{"compound": "rutile GeO₂", "space_group": "P4₂/mnm, #136", "system": "under 12 GPa pressure", "method": "DFT (PBEsol)", "298.15 K entropy [J/(mol K)]": 40.32, "lab value": "GeO2 (tetragonal, P42/mnm) at ambient pressure: standard entropy = 40 J/(mol K) (298 K)"}
{"compound": "orthorhombic V-Pd compound VPd₂", "space_group": "Immm, #71", "method": "DFT (PBEsol)", "lowest q = 0 optical phonon frequency ν_opt (minus sign if imaginary) [cm⁻¹]": 141.0, "average linear thermal expansion coefficient at 300 K [×10⁻⁶ K⁻¹]": 9.453, "Grüneisen constant γ at 300 K": 2.187, "constant-pressure heat capacity at 300 K [J/(mol K)]": 73.44, "298.15 K entropy [J/(mol K)]": 95.88}
{"compound": "tetragonal VLaO₄", "space_group": "I4₁/amd, #141", "method": "PBEsol, quasi-harmonic to first order, at constant pressure", "molar heat capacity Cp at 300 K using the PBEsol functional [J/(mol K)]": 114.0}
{"compound": "rock-salt HfC", "space_group": "Fm-3m", "method": "PET-OMAD-S (machine-learned potential)", "average linear thermal expansion coefficient at 300 K [×10⁻⁶ K⁻¹]": 6.658, "Grüneisen constant γ at 300 K": 1.746, "constant-pressure heat capacity at 300 K [J/(mol K)]": 38.76, "298.15 K entropy [J/(mol K)]": 41.58, "lab value": "linear thermal expansion coefficient = 6.4 10⁻⁶/K (cubic, 298 to 1273 K), heat capacity = 38.1 J/(mol K) (298 K), standard entropy = 39.5 J/(mol K) (cubic, 298 K)"}
{"compound": "eta-Zn₂Mg", "method": "PET-MAD corrected by r2SCAN, by thermodynamic integration", "Tm [K]": 915, "heat of fusion by a potential corrected by DFT [kJ/mol]": 45.0, "ΔV_fus/V (interatomic potential with DFT correction) [%]": 8.9, "lab value": "melting point = 863 K (congruent, thermal analysis)"}
{"compound": "half-Heusler PtMgSb", "space_group": "F-43m, #216", "method": "DFT (PBEsol)", "lowest q = 0 optical phonon frequency ν_opt (minus sign if imaginary) [cm⁻¹]": 137.0, "average linear thermal expansion coefficient at 300 K [×10⁻⁶ K⁻¹]": 11.33, "Grüneisen constant γ at 300 K": 1.804, "constant-pressure heat capacity at 300 K [J/(mol K)]": 73.08, "298.15 K entropy [J/(mol K)]": 109.11}
{"compound": "tetragonal Na-Sn compound NaSn", "space_group": "P4/mmm, #123", "method": "DFT (PBEsol)", "lowest q = 0 optical phonon frequency ν_opt (minus sign if imaginary) [cm⁻¹]": 113.4, "average linear thermal expansion coefficient at 300 K [×10⁻⁶ K⁻¹]": 30.13, "linear thermal expansivity normal to the c-axis at 300 K [×10⁻⁶ K⁻¹]": 30.81, "c-axis coefficient of thermal expansion (CTE) at 300 K [×10⁻⁶ K⁻¹]": 28.76, "Grüneisen constant γ at 300 K": 1.829, "constant-pressure heat capacity at 300 K [J/(mol K)]": 51.60}
{"compound": "monoclinic thallium lutetium magnesium sulfide TlLuMg₃S₅", "space_group": "P2/m, #10", "method": "r2SCAN+rVV10, harmonic, at constant volume", "harmonic phonon specific heat Cph at 298 K using the r2SCAN functional [J/(mol K)]": 229}
{"compound": "tetragonal strontium calcium oxide SrCaO₂", "space_group": "P4/mmm, #123", "method": "PET-OMAD-S (machine-learned potential)", "average linear thermal expansion coefficient at 300 K [×10⁻⁶ K⁻¹]": 14.23, "Grüneisen constant γ at 300 K": 1.747, "constant-pressure heat capacity at 300 K [J/(mol K)]": 90.40, "298.15 K entropy [J/(mol K)]": 103.36}
{"compound": "ZnHgTe2", "space_group": "P-4m2", "method": "DFT (PBEsol)", "average linear thermal expansion coefficient at 300 K [×10⁻⁶ K⁻¹]": 7.285, "Grüneisen constant γ at 300 K": 0.776, "constant-pressure heat capacity at 300 K [J/(mol K)]": 97.64, "298.15 K entropy [J/(mol K)]": 187.84}
{"compound": "RbAuTe", "space_group": "P63/mmc", "method": "PET-OMAD-S (machine-learned potential)", "lowest q = 0 optical phonon frequency ν_opt (minus sign if imaginary) [cm⁻¹]": 28.88, "average linear thermal expansion coefficient at 300 K [×10⁻⁶ K⁻¹]": 20.39, "linear thermal expansivity normal to the c-axis at 300 K [×10⁻⁶ K⁻¹]": 9.978, "c-axis coefficient of thermal expansion (CTE) at 300 K [×10⁻⁶ K⁻¹]": 41.21, "Grüneisen constant γ at 300 K": 1.208, "constant-pressure heat capacity at 300 K [J/(mol K)]": 75.36}
{"compound": "rhombohedral Ba₂NH", "space_group": "R-3m, #166", "method": "self-consistent phonons (a learned potential corrected by r2SCAN, on DFT's structure as the potential relaxed it when warm)", "minimum T with no imaginary phonon modes (SCPH + r²SCAN-corrected MLIP) [K]": 0.0, "static frequency of the softest cell-doubling mode at 300 K (SCPH, r2SCAN-corrected potential) [cm⁻¹]": 22, "static SCPH frequency of the lowest zone-center optical mode at 300 K using an r2SCAN-corrected MLIP [cm⁻¹]": 57, "minimum static SCPH frequency in the supercell at 300 K with a machine-learned potential corrected to r2SCAN [cm⁻¹]": 22, "vibrational entropy at 300 K from SCPH with an r2SCAN-corrected machine-learning potential [J/(mol K)]": 127.6, "SCPH lattice vibrational free energy at 300 K (r2SCAN-corrected machine-learned force field) [meV/atom]": -9.9}
{"compound": "orthorhombic niobium nickel boride NbNiB₂", "space_group": "Pnma, #62", "system": "element: Ni", "method": "r2SCAN, harmonic, at constant volume", "harmonic phonon specific heat Cph at 298 K using the r2SCAN functional [J/(mol K)]": 72.0}
{"compound": "cubic magnesium silicide Mg₂Si", "space_group": "Fm-3m, #225", "method": "PET-OMAD-S (machine-learned potential)", "lowest q = 0 optical phonon frequency ν_opt (minus sign if imaginary) [cm⁻¹]": 256.1, "average linear thermal expansion coefficient at 300 K [×10⁻⁶ K⁻¹]": 13.54, "Grüneisen constant γ at 300 K": 1.193, "constant-pressure heat capacity at 300 K [J/(mol K)]": 68.58, "298.15 K entropy [J/(mol K)]": 77.22, "lab value": "linear thermal expansion coefficient = 14.8 10⁻⁶/K (CaF2 type), Grüneisen parameter = 1.32 (high-temperature value, thermal expansion), heat capacity = 67.9 J/(mol K) (298 K), standard entropy = 18 cal/(mol K) (298 K)"}
{"compound": "trigonal Tb₅O₄I₃Cl₄", "space_group": "P3, #143", "method": "r2SCAN+rVV10, harmonic", "upper-to-lower edge frequency ratio of the lowest phonon band gap (r2SCAN, 1 if no gap)": 1.04, "phonon zero-point energy computed with the r2SCAN functional [meV/atom]": 39.3, "S_vib(298 K, r2SCAN) [J/(mol K)]": 528}
{"compound": "monoclinic NaBO₂", "space_group": "P2₁/c, #14", "method": "a learned potential, harmonic, on a structure that the potential relaxed and DFT didn't", "MLIP ratio of the top to the bottom of the first phonon gap (1 if gapless)": 1.15, "zero-point vibrational energy (ZPVE) from a machine-learning interatomic potential [meV/atom]": 99.2, "vibrational entropy at 298 K from a machine-learning potential [J/(mol K)]": 70.4, "lab value": "NaBO2 (R-3c): standard entropy = 73.5 J/(mol K) (298 K)"}
{"compound": "orthorhombic gold mercury arsenide Au₂HgAs₂", "space_group": "Cmcm, #63", "system": "temperature: 600", "method": "PET-OMAD, anharmonic (SCPH), on a structure that the potential relaxed and DFT didn't", "vibrational entropy at 600 K from SCPH with a machine-learning potential [J/(mol K)]": 322.0}
{"compound": "orthorhombic vanadium oxide VO", "space_group": "Pmmn, #59", "method": "a learned potential, quasi-harmonic to first order, at constant pressure, on a structure that the potential relaxed and DFT didn't", "Cp at 300 K (MLIP) [J/(mol K)]": 40.2, "lab value": "VO (Fm-3m): heat capacity = 10.86 cal/(mol K) (298 K)"}
{"compound": "trigonal Ru-Pt compound Ru₂Pt", "space_group": "P-3m1, #164", "method": "PET-OMAD-S (machine-learned potential)", "lowest q = 0 optical phonon frequency ν_opt (minus sign if imaginary) [cm⁻¹]": 83.37, "average linear thermal expansion coefficient at 300 K [×10⁻⁶ K⁻¹]": 7.310, "linear thermal expansivity normal to the c-axis at 300 K [×10⁻⁶ K⁻¹]": 8.204, "c-axis coefficient of thermal expansion (CTE) at 300 K [×10⁻⁶ K⁻¹]": 5.524, "Grüneisen constant γ at 300 K": 2.304, "constant-pressure heat capacity at 300 K [J/(mol K)]": 71.73}
{"compound": "Ba2P2S6", "space_group": "P21/c", "method": "PBEsol, harmonic", "ω_upper/ω_lower for the first phonon band gap (PBEsol, 1 if none)": 1.08, "E_ZPE from PBEsol phonons [meV/atom]": 43.4, "harmonic lattice entropy at 298 K from PBEsol phonons [J/(mol K)]": 311, "harmonic lattice specific heat at 298 K computed with the PBEsol functional [J/(mol K)]": 217}
{"compound": "C", "space_group": "Fd-3m", "method": "DFT (PBEsol)", "average linear thermal expansion coefficient at 300 K [×10⁻⁶ K⁻¹]": 1.033, "Grüneisen constant γ at 300 K": 0.753, "constant-pressure heat capacity at 300 K [J/(mol K)]": 6.296, "298.15 K entropy [J/(mol K)]": 2.351, "lab value": "linear thermal expansion coefficient = 1 10⁻⁶/K (diamond, 300 K, type IIa), Grüneisen parameter = 1.1 (diamond, 298 K, from expansion), heat capacity = 6.03 J/(mol K) (diamond, 293 K, CVD diamond), standard entropy = 0.58 cal/(mol K) (diamond, 298 K, third-law, heat capacities fitted to a universal curve, heat capacity integration)"}
{"compound": "cubic Mg-Ga compound MgGa", "space_group": "Pm-3m, #221", "method": "PBEsol, harmonic, at constant volume", "harmonic lattice specific heat at 298 K computed with the PBEsol functional [J/(mol K)]": 47.6}
{"compound": "triclinic rubidium indium tin selenide RbInSn₂Se₆", "space_group": "P1, #1", "system": "element: Rb", "method": "PBEsol, harmonic, at constant volume", "harmonic lattice specific heat at 298 K computed with the PBEsol functional [J/(mol K)]": 240}
{"compound": "B20 CoSi", "system": "under 1.5 GPa pressure", "method": "DFT (PBEsol)", "lowest q = 0 optical phonon frequency ν_opt (minus sign if imaginary) [cm⁻¹]": 206.4, "average linear thermal expansion coefficient at 300 K [×10⁻⁶ K⁻¹]": 7.973, "Grüneisen constant γ at 300 K": 1.797, "constant-pressure heat capacity at 300 K [J/(mol K)]": 42.50, "298.15 K entropy [J/(mol K)]": 39.70, "lab value": "CoSi (P213) at ambient pressure: linear thermal expansion coefficient = 9.8 10⁻⁶/K (300 K, dilatometry), heat capacity = 10.6 cal/(mol K) (293 K), standard entropy = 10.3 cal/(mol K) (single crystal, 298 K)"}
{"compound": "trigonal AlInAsSb", "space_group": "P3m1, #156", "method": "PET-OMAD-S (machine-learned potential)", "298.15 K entropy [J/(mol K)]": 147.20}
{"compound": "orthorhombic Ta-Mo-Sn compound TaMoSn", "space_group": "Pnma, #62", "system": "element: Sn", "method": "a learned potential, harmonic, on a structure that the potential relaxed and DFT didn't", "MLIP ratio of the top to the bottom of the first phonon gap (1 if gapless)": 1, "zero-point vibrational energy (ZPVE) from a machine-learning interatomic potential [meV/atom]": 26.5, "vibrational entropy at 298 K from a machine-learning potential [J/(mol K)]": 108.9, "tin phonon band centre from a machine-learned interatomic potential [cm⁻¹]": 156, "1D u_rms (Sn, 298 K, ML potential) [Å]": 0.067}
{"compound": "Ba3PbF8", "space_group": "Pm-3m", "method": "PET-OMAD-S (machine-learned potential)", "average linear thermal expansion coefficient at 300 K [×10⁻⁶ K⁻¹]": 20.70, "Grüneisen constant γ at 300 K": 1.807, "constant-pressure heat capacity at 300 K [J/(mol K)]": 290.9, "298.15 K entropy [J/(mol K)]": 415.8}
{"compound": "monoclinic indium sulfide In₂S₃", "space_group": "Cc, #9", "method": "DFT (PBEsol)", "lowest q = 0 optical phonon frequency ν_opt (minus sign if imaginary) [cm⁻¹]": 47.01, "average linear thermal expansion coefficient at 300 K [×10⁻⁶ K⁻¹]": 8.002, "Grüneisen constant γ at 300 K": 0.347, "constant-pressure heat capacity at 300 K [J/(mol K)]": 114.90, "298.15 K entropy [J/(mol K)]": 167.55, "lab value": "In2S3 (I41/amd): heat capacity = 118 J/(mol K) (298.15 K, evaluated compilation), standard entropy = 163.6 J/(mol K) (298.15 K); In2S3 (tetragonal beta, ordered-vacancy defect spinel, I41/amd): linear thermal expansion coefficient = 6.7 10⁻⁶/K (along c, 309 to 704 K, temperature-dependent synchrotron powder XRD)"}
{"compound": "hexagonal-diamond Ge", "system": "starting from the lonsdaleite prototype", "method": "PET-OMAD-S (machine-learned potential)", "298.15 K entropy [J/(mol K)]": 33.19, "lab value": "Ge (Fd-3m): standard entropy = 31.09 J/(mol K) (298.15 K, evaluated compilation)"}
{"compound": "body-centered cubic Na", "method": "DFT-LDA", "remark": "doubtful", "average linear thermal expansion coefficient at 300 K [×10⁻⁶ K⁻¹]": 54.86, "Grüneisen constant γ at 300 K": 1.215, "constant-pressure heat capacity at 300 K [J/(mol K)]": 26.31, "298.15 K entropy [J/(mol K)]": 48.19, "lab value": "linear thermal expansion coefficient = 70.6 10⁻⁶/K (bcc, 293.15 K), Grüneisen parameter = 1.25 (298 K, from thermal expansion data), heat capacity = 28.1 J/(mol K) (bcc, 298 K), standard entropy = 12.2 cal/(mol K) (298 K, heat capacity integration)"}
{"compound": "wurtzite AlAs", "space_group": "P6₃mc, #186", "method": "DFT (PBEsol)", "lowest q = 0 optical phonon frequency ν_opt (minus sign if imaginary) [cm⁻¹]": 67.14, "average linear thermal expansion coefficient at 300 K [×10⁻⁶ K⁻¹]": 3.542, "linear thermal expansivity normal to the c-axis at 300 K [×10⁻⁶ K⁻¹]": 3.598, "c-axis coefficient of thermal expansion (CTE) at 300 K [×10⁻⁶ K⁻¹]": 3.429, "Grüneisen constant γ at 300 K": 0.479, "constant-pressure heat capacity at 300 K [J/(mol K)]": 44.24, "lab value": "AlAs (F-43m): linear thermal expansion coefficient = 5.2 10⁻⁶/K (300 K), linear thermal expansion coefficient = 4.28 10⁻⁶/K (300 K, handbook value), Grüneisen parameter = 0.66 (high-temperature value, thermal expansion); AlAs (zincblende, F-43m): heat capacity = 45.8 J/(mol K) (single crystal)"}
{"compound": "Al₂ZnO₄ spinel", "space_group": "Fd-3m, #227", "method": "r2SCAN, quasi-harmonic to first order, at constant pressure, with the electrons' part, if any", "r2SCAN isobaric heat capacity at 300 K [J/(mol K)]": 119.7, "lab value": "heat capacity = 119.36 J/(mol K) (298 K)"}